First-principles data

Calculations on CuMgMn4O8 (P1) with HSE06 yield a calculated band gap of 1.69 eV.

Calculations on MnAs₂O₆ (P3̄1m, #162) with r2SCAN+rVV10 yield a calculated band gap of 1.93 eV.

Calculations on ordered GaP₀.₄As₀.₆ (I4̄m2, #119) with B1WC yield a calculated band gap of 1.76 eV. In the lab, GaP0.4As0.6 (alloy, F-43m) shows a band gap of 1.91 eV (300 K).

Calculations on simple cubic elemental tin with r2SCAN yield a calculated band gap of 0.00 eV. In experiments on Sn (α (gray tin), Fd-3m), the band gap is 0.0 eV (zero-gap).

With r2SCAN+rVV10, we obtain for RhPtBi₆ (C2/m, #12) a calculated band gap of 0.00 eV.

Calculations on Zr₂NbC₃ (Pnma, #62) with r2SCAN yield a calculated band gap of 0.00 eV.

Calculations on Sr₂Ir₃Au (R3̄m, #166) with HSE06 yield a calculated band gap of 0.00 eV.

With HSE06, we obtain for FrRbAu₄P₂ (I4̄m2, #119) a calculated band gap of 1.58 eV.

Calculations on a random solid solution of Al₀.₇₅Ga₀.₂₅N (P6₃mc, #186) with HSE06 yield a calculated band gap of 4.89 eV. Experimentally, Al0.75Ga0.25N (alloy, wurtzite, P63mc) has a band gap of 5.25 eV (film, 300 K, deep-UV photoluminescence).

Calculations on K₂Se₅S₄ (P1, #1) with HSE06 yield a calculated band gap of 1.76 eV.

Calculations on KBF₄ (potassium borofluoride) (Ia3̄d, #230) with HSE06 yield a calculated band gap of 9.48 eV.

With HSE06, we obtain for RbPbCl3 (R-3) a calculated band gap of 4.60 eV.